DFT results

Q: What does vdW-DF2 give for trinickel tellurate (Ni3TeO6) (R3)?
A: The net spin moment is 0.2 Bohr magnetons per atom.

Q: What does r2SCAN+rVV10 give for tetragonal tin(100) on rock-salt ThGe(100)?
A: The work of interfacial separation is 1.42 J m-2, the minimum atom–atom distance between film and substrate is 3.24 Å and the ΔΦ (Sn relative to ThGe) is 0.156 eV.

Task: estimate the r2SCAN+D4 result for Sb2AsS2 (C2/m).
Answer: cell volume per atom 25 Å^3/atom
In the lab, it shows a volume of 24.04 Å³/atom (diffraction).

Q: What does DFT-r2SCAN give for Cu4Zn3Ga2 (R-3m)?
A: The modulus of elasticity in shear is 35.5 GPa, the elastic modulus (E) is 96.4 GPa, the lateral contraction ratio ν is 0.36, the crystallographic density Dx is 7.99 g/cm3, the B is 113 GPa and the AU is 6.4.